Simulation summary

Task: estimate the M08-SO result for BaSrCa2Te8 (P422).
Answer: calculated bandgap energy 3.05 eV

Q: What does r2SCAN give for tetragonal Ti₂GeO₆ (P4₂/mnm)?
A: The separation between the self-trapped electron level and the bottom of the conduction band is 0.64 eV and the EST (electron) is 0.06 eV.

Q: What does PBEsol give for tetragonal beryllium zinc sulfide (BeZn₄S₅) (I4̄m2)?
A: The electron effective mass is 0.21 m_e.

Q: What does r²SCAN+rVV10 give for an YN(100)/CaS(100) stack?
A: The work of separation per unit area is 0.54 J m-2, the minimum distance across the interface d_min is 2.70 Å and the interface dipole barrier is -0.06 eV.

Q: What does r²SCAN+rVV10 give for trigonal ordered W₀.₇₅Mo₀.₂₅Te₀.₅Se₀.₅S (P3m1)?
A: The electric field gradient Vzz at Mo is -9.16 ×10²¹ V/m², the EFG asymmetry parameter η at the Mo site is 0.00, the magnitude of the Mo quadrupole coupling constant is 4.87 MHz and the maximum molybdenum nuclear quadrupole resonance (NQR) frequency is 1.46 MHz.

Q: What does r2SCAN give for monoclinic BaAt₂O₇H₂ (C2/c)?
A: The n(H 1s) per atom summed over filled states is 0.4 and the H 1s-band center vs. VBM (occupied states) is -6.72 eV.

Task: estimate the r2SCAN result for hexagonal ZrNiAl intermetallic (P6̄2m).
Answer: C11 248 GPa, C12 74.3 GPa, C13 123 GPa, C33 196 GPa and C44 104 GPa

Q: What does optB86b-vdW give for 2H-WSe₂?
A: The formation enthalpy is -0.55 eV/atom.
In experiments on it, the formation enthalpy is -190 kJ/mol (at 298 K).

Task: estimate the HSEsol result for hexagonal Ti (P6/mmm) (-0.75% uniaxial strain along [0001]).
Answer: lowest zone-center optical phonon frequency (negative if imaginary) 130.8 1/cm

Task: estimate the r2SCAN result for the Oᵢ-V_Si associate in β-Si₃N₄ (P6₃/m) (remark: the host may rearrange around v_Si–O_i(-6); v_Si–O_i(-6) may not be converged; v_Si–O_i can rearrange into a lower defect; v_Si(-4) may not be converged; v_Si can rearrange into a lower defect; the host may rearrange around O_i(-2)).
Answer: Eb (isolated defects minus complex) for V_Si⁴⁻ + Oᵢ²⁻ ⇌ (V_Si-Oᵢ)⁶⁻ -1.86 eV

Task: estimate the HISS result for triclinic C₁₈H₁₂N₆NiS₄ (P1̄) (at 2 GPa).
Answer: calculated bandgap energy 2.30 eV

Q: What does rVV10 give for rhombohedral tin selenide (Sn₃Se₄) (R3̄m) (remark: without LO-TO splitting)?
A: The highest-frequency Γ mode without LO–TO splitting is 178 1/cm.